First-principles data

| formula | space group | system | theory | remark | highest zone-center phonon frequency [cm⁻¹] | expt. |
|---|---|---|---|---|---|---|
| ilmenite-type LiNbO3 | - | strained +1.5% in shear between [1-100] and [11-20] | HISS | without LO-TO splitting | 833 | unstrained LiNbO3 (R-3): highest zone-centre phonon = 738 cm⁻¹ (powder, Raman scattering) |
| Mg1 Pb2 Se4 Sn1 | P2/m, monoclinic | under uniaxial strain of +0.75% in the [010] direction | DFT-r2SCAN | without LO-TO splitting | 179 | - |
| Pd7 Ti1 | I4/mmm, tetragonal | - | DFT-PBEsol | without LO-TO splitting | 230 | - |
| CdZn3SiO6 | R3m | - | SevenNet-0+D3(BJ) (machine-learned potential) | without LO-TO splitting | 722 | - |